Ac3Mg2TcO9 in P-3m1 by r²SCAN -> volume 12.8 Å³ per atom
Ca2CdNi2 in Immm by vdW-DF-cx -> volume 20.1 Å³ per atom
wurtzite InAs in P63mc by vdW-DF2 -> volume 32.5 Å³ per atom; vs expt.: InAs (F-43m): volume 27.79 Å³/atom (diffraction)
Mg3Zn3Se4Te2 in P3m1 by HSE -> volume 26.8 Å³ per atom
TiNbN2 in Pmma by HSE -> volume 9.9 Å³ per atom
CaMgTi4O10 in Amm2 by r²SCAN -> volume 13.9 Å³ per atom
La2Ga2Si in C2/m by r²SCAN -> volume 24.9 Å³ per atom
CBr3F (tribromofluoromethane) in Pnma, under an applied pressure of 3 GPa by HSE06+D3(BJ) -> volume 21.6 Å³ per atom